Simulation summary

- tetragonal Zn₂GeSe₄ in I4̄, tetragonal: r2SCAN+rVV10 B_0 48 GPa
- trigonal CdGaIO₆ in P3̄1c, trigonal: r²SCAN B_0 129 GPa
- LaAu2Zn2 in I4/mmm: GGA-PBEsol B_0 97 GPa
- orthorhombic LuTa₂C₃ in Immm, orthorhombic: r²SCAN B_0 269 GPa
- schreibersite (triiron phosphide): RPBE B_0 161 GPa [lab value: bulk modulus = 162.1 GPa (single crystal, 300 K, single-crystal XRD in a diamond anvil cell with neon)]
- Lu2(CN2)3 in R32: r²SCAN B_0 89 GPa
- tetragonal Zr₅AgIn₄ in P4/mmm, tetragonal: r²SCAN B_0 102 GPa
- tetragonal TiVZn₆ in P4/mmm, tetragonal: r²SCAN B_0 107 GPa